Computed values

Crystal	Space group	Functional	Result	measured
NaAgSn2Cl6	R3	r2SCAN+rVV10	DOS effective mass md* of the conduction band 5.9 m_0; effective density of states in the conduction band at 300 K 3.6e+20 per cm³; E_CB2 − E_CB1 0.17 eV; hole effective mass mh* 3.5 m_0; density-of-states mass md* for holes 3.9 m_0; NV (300 K) 1.9e+20 per cm³	-
ZnScVO4	C2/m	r2SCAN+U	DOS effective mass md* of the conduction band 2.1 m_0; effective density of states in the conduction band at 300 K 7.6e+19 per cm³; E(next same-spin CB) − E(lowest CB) 0.03 eV; hole effective mass mh* 6.8 m_0; density-of-states mass md* for holes 7.8 m_0; NV (300 K) 5.5e+20 per cm³	-
Cs2CeU2Se6	C2/m	r2SCAN+rVV10	DOS effective mass md* of the conduction band 2.3 m_0; effective density of states in the conduction band at 300 K 8.8e+19 per cm³; E(next same-spin CB) − E(lowest CB) 0.63 eV; energy separation to the opposite-spin conduction band minimum 1.03 eV; hole effective mass mh* 5.4 m_0; density-of-states mass md* for holes 6.0 m_0	-
Tl4YNp3S8	R-3m	r2SCAN+rVV10	DOS effective mass md* of the conduction band 2.2 m_0; effective density of states in the conduction band at 300 K 8.1e+19 per cm³; E(next same-spin CB) − E(lowest CB) 0.00 eV; hole effective mass mh* 1.3 m_0; density-of-states mass md* for holes 2.8 m_0; NV (300 K) 1.2e+20 per cm³	-
RbTl2InCl4	P2/m	r2SCAN+rVV10	DOS effective mass md* of the conduction band 0.69 m_0; effective density of states in the conduction band at 300 K 1.4e+19 per cm³; E_CB2 − E_CB1 0.32 eV; hole effective mass mh* 0.45 m_0; density-of-states mass md* for holes 0.53 m_0; NV (300 K) 9.6e+18 per cm³	-
TlIn2NpCl6	C2/m	r2SCAN+rVV10	DOS effective mass md* of the conduction band 2.0 m_0; effective density of states in the conduction band at 300 K 6.9e+19 per cm³; E(next same-spin CB) − E(lowest CB) 0.01 eV; density-of-states mass md* for holes 21 m_0; NV (300 K) 2.4e+21 per cm³; VB1–VB2 splitting in the spin channel of the VBM 0.15 eV	-
RbMgNiCl6	C2	r2SCAN+U+rVV10	DOS effective mass md* of the conduction band 11 m_0; effective density of states in the conduction band at 300 K 9.8e+20 per cm³; E(next same-spin CB) − E(lowest CB) 1.78 eV; hole effective mass mh* 17 m_0; density-of-states mass md* for holes 14 m_0; NV (300 K) 1.3e+21 per cm³	-
Li2AgSbBr6	R3	r2SCAN+rVV10	DOS effective mass md* of the conduction band 3.3 m_0; effective density of states in the conduction band at 300 K 1.5e+20 per cm³; E_CB2 − E_CB1 0.42 eV; hole effective mass mh* 1.5 m_0; density-of-states mass md* for holes 3.6 m_0; NV (300 K) 1.7e+20 per cm³	-
Sr3MnTa2O9	P-3m1	r2SCAN+U	DOS effective mass md* of the conduction band 0.93 m_0; effective density of states in the conduction band at 300 K 2.2e+19 per cm³; E(next same-spin CB) − E(lowest CB) 0.11 eV; hole effective mass mh* 2.6 m_0; density-of-states mass md* for holes 7.3 m_0; NV (300 K) 5e+20 per cm³	-
CuC4ONH7Cl	C2/m	r2SCAN+rVV10	DOS effective mass md* of the conduction band 4.1 m_0; effective density of states in the conduction band at 300 K 2.1e+20 per cm³; E_CB2 − E_CB1 0.24 eV; hole effective mass mh* 7.4 m_0; density-of-states mass md* for holes 13 m_0; NV (300 K) 1.1e+21 per cm³	-
KBiCrCl6	C2/c	r2SCAN+U+rVV10	DOS effective mass md* of the conduction band 4.9 m_0; effective density of states in the conduction band at 300 K 2.7e+20 per cm³; E(next same-spin CB) − E(lowest CB) 0.00 eV; energy separation to the opposite-spin conduction band minimum 0.92 eV; hole effective mass mh* 24 m_0; density-of-states mass md* for holes 8.6 m_0	-
PrTbO2Br2	P4mm	r2SCAN+rVV10	DOS effective mass md* of the conduction band 0.64 m_0; effective density of states in the conduction band at 300 K 1.3e+19 per cm³; E_CB2 − E_CB1 0.24 eV; hole effective mass mh* 1.9 m_0; density-of-states mass md* for holes 5.7 m_0; NV (300 K) 3.4e+20 per cm³	-
SrErNpO6	P-31c	DFT-r2SCAN	DOS effective mass md* of the conduction band 34 m_0; effective density of states in the conduction band at 300 K 4.9e+21 per cm³; E_CB2 − E_CB1 0.00 eV; hole effective mass mh* 5.1 m_0; density-of-states mass md* for holes 7.8 m_0; NV (300 K) 5.4e+20 per cm³	-
AgBi2NbO6	P21/c	DFT-r2SCAN	DOS effective mass md* of the conduction band 0.54 m_0; effective density of states in the conduction band at 300 K 1e+19 per cm³; E_CB2 − E_CB1 0.53 eV; hole effective mass mh* 1.2 m_0; density-of-states mass md* for holes 1.9 m_0; NV (300 K) 6.4e+19 per cm³	-
BeCl2·4H2O	P21/c	r2SCAN+rVV10	DOS effective mass md* of the conduction band 0.47 m_0; effective density of states in the conduction band at 300 K 8.1e+18 per cm³; E_CB2 − E_CB1 0.91 eV; hole effective mass mh* 8.7 m_0; density-of-states mass md* for holes 9.8 m_0; NV (300 K) 7.7e+20 per cm³	-
PbCuScSeS2	Cmcm	DFT-r2SCAN	DOS effective mass md* of the conduction band 1.4 m_0; effective density of states in the conduction band at 300 K 4.3e+19 per cm³; E_CB2 − E_CB1 0.36 eV; hole effective mass mh* 0.74 m_0; density-of-states mass md* for holes 1.1 m_0; NV (300 K) 2.7e+19 per cm³	-
Cu2O	Cmcm	DFT-r2SCAN	DOS effective mass md* of the conduction band 1.8 m_0; effective density of states in the conduction band at 300 K 6.2e+19 per cm³; E_CB2 − E_CB1 1.12 eV; hole effective mass mh* 1.2 m_0; density-of-states mass md* for holes 3.5 m_0; NV (300 K) 1.6e+20 per cm³	Cu2O (cuprite, Pn-3m): hole mass 0.7 m_e (single crystal, 1.2 K, magneto-absorption up to 32 T with exciton level fit)
Gd6MoO12	R-3	DFT-r2SCAN	DOS effective mass md* of the conduction band 13 m_0; effective density of states in the conduction band at 300 K 1.2e+21 per cm³; E(next same-spin CB) − E(lowest CB) 0.04 eV; hole effective mass mh* 5.7 m_0; density-of-states mass md* for holes 15 m_0; NV (300 K) 1.5e+21 per cm³	-
C27H34N6RuSi3	R3	r2SCAN+rVV10	DOS effective mass md* of the conduction band 19 m_0; effective density of states in the conduction band at 300 K 2.1e+21 per cm³; E_CB2 − E_CB1 0.00 eV; density-of-states mass md* for holes 16 m_0; NV (300 K) 1.6e+21 per cm³; energy offset between the first and second valence bands 0.00 eV	-
double perovskite Ba2ScSbO6	-	DFT-r2SCAN	DOS effective mass md* of the conduction band 1.2 m_0; effective density of states in the conduction band at 300 K 3.4e+19 per cm³; E_CB2 − E_CB1 1.01 eV; hole effective mass mh* 2.0 m_0; density-of-states mass md* for holes 6.7 m_0; NV (300 K) 4.4e+20 per cm³	-
LuTaO4 (lutetium orthotantalate)	P21/c	DFT-r2SCAN	DOS effective mass md* of the conduction band 5.2 m_0; effective density of states in the conduction band at 300 K 3e+20 per cm³; E_CB2 − E_CB1 0.00 eV; hole effective mass mh* 2.5 m_0; density-of-states mass md* for holes 4.0 m_0; NV (300 K) 2e+20 per cm³	-
Na2Hf(BO3)2	R-3	DFT-r2SCAN	DOS effective mass md* of the conduction band 0.73 m_0; effective density of states in the conduction band at 300 K 1.5e+19 per cm³; E_CB2 − E_CB1 0.42 eV; hole effective mass mh* 3.4 m_0; density-of-states mass md* for holes 9.0 m_0; NV (300 K) 6.7e+20 per cm³	-
Ca2CeF8	C2/m	DFT-r2SCAN	DOS effective mass md* of the conduction band 24 m_0; effective density of states in the conduction band at 300 K 2.9e+21 per cm³; E_CB2 − E_CB1 0.04 eV; hole effective mass mh* 15 m_0; density-of-states mass md* for holes 22 m_0; NV (300 K) 2.5e+21 per cm³	-
Sr7ZrN6	Pbcn	DFT-r2SCAN	DOS effective mass md* of the conduction band 0.41 m_0; effective density of states in the conduction band at 300 K 6.6e+18 per cm³; E_CB2 − E_CB1 0.70 eV; hole effective mass mh* 9.5 m_0; density-of-states mass md* for holes 10 m_0; NV (300 K) 8e+20 per cm³	-